Calculations on MgTiF6 (Fm-3m) with HSE06 yield a mean atomic volume of 14.3 A^3/atom.
With HSE06, we obtain for Cr4Mo (R-3m) a mean atomic volume of 12.1 A^3/atom.
With rev-vdW-DF2, we obtain for 1T-VTe2 (P-3m1) a mean atomic volume of 24.7 A^3/atom. Experimentally, VTe2 (C2/m) has a volume of 24.47 Å³/atom (diffraction).
Calculations on Mg2SnZn2Te5 (I-4m2) with PBEsol yield a mean atomic volume of 33.1 A^3/atom.